Calculated properties

Formula, Symmetry, Case, Functional, Remark, Result, experiment
Cs2AgIrCl6, Fm-3m, -, DFT-LDA, -, calculated smallest direct gap 0.324 eV, -
CaZnO2, Pmmn, +2.4% biaxial strain in the (001) plane, HSE06@PBE, -, calculated smallest direct gap 4.290 eV, -
tetragonal F4O2Rb2Te, "I4/m, tetragonal", -2.25% [100] uniaxial strain, evGW@r2SCAN, -, calculated smallest direct gap 8.520 eV; median photon energy hν for optical transitions 18.81 eV, -
monoclinic AlBGaSb3, "Cm, monoclinic", -, AK13, -, calculated smallest direct gap 0.757 eV, -
tetragonal GeHg2Te4, "I-42m, tetragonal", -, r2SCAN+D3(BJ)-ATM, -, calculated smallest direct gap 0.786 eV, "GeHg2Te4 (I-4): band gap = 0.4 eV (polycrystal, Goldsmid-Sharp estimate from the measured Seebeck maximum)"
Sr2Au2PAs, P-6m2, "(11-20) surface, 11.0 Å film", GGA-PBEsol, doubtful: the gap is so narrow that the bands may be crossed or inverted, calculated smallest direct gap 0.070 eV, -
cubic ZnO (zinc oxide), "F-43m, cubic", -, TM, -, calculated smallest direct gap 0.527 eV, band gap = 3.27 eV (zinc blende)
trigonal Al2GaN3, "P-3m1, trigonal", -, PBEsol0, -, calculated smallest direct gap 5.961 eV, "Al2GaN3 (alloy, P63mc): band gap = 4.87 eV (film, optical transmittance and reflectance)"
15R-ZnS, R3m, "+4.5% biaxial strain in the (0001) plane, other dimensions held", DFT-LDA, -, calculated smallest direct gap 1.825 eV, "unstrained ZnS (sphalerite, F-43m): band gap = 3.6 eV"
rhombohedral PS3Zn, "R-3, rhombohedral", "2D sheet, N = 4 layers", HSE06+D3, -, calculated smallest direct gap 3.724 eV, -
trigonal SiSn, "P3m1, trigonal", -, B3LYP, "doubtful: the k-mesh, or the interpolation on it, may be too coarse", calculated smallest direct gap 1.431 eV, -
rhombohedral Cd2KMg2P3, "R-3m, rhombohedral", -, DFT-LDA, -, calculated smallest direct gap 0.698 eV, -
Be2Zn3Se4Te, R3m, "-3% biaxial strain in the (11-20) plane, other dimensions held", r2SCAN+D4, -, calculated smallest direct gap 2.308 eV, -
MgGa2SSe3, P1, -, TASK, -, calculated smallest direct gap 3.646 eV, -
orthorhombic Mg2SSe, "Pmmn, orthorhombic", "(100) slab, d_slab = 9.4 Å", TPSS, -, calculated smallest direct gap 1.395 eV, -
tetragonal CdMg2O4Zn, "P-4m2, tetragonal", -, HSE06 hybrid DFT, -, calculated smallest direct gap 2.925 eV, -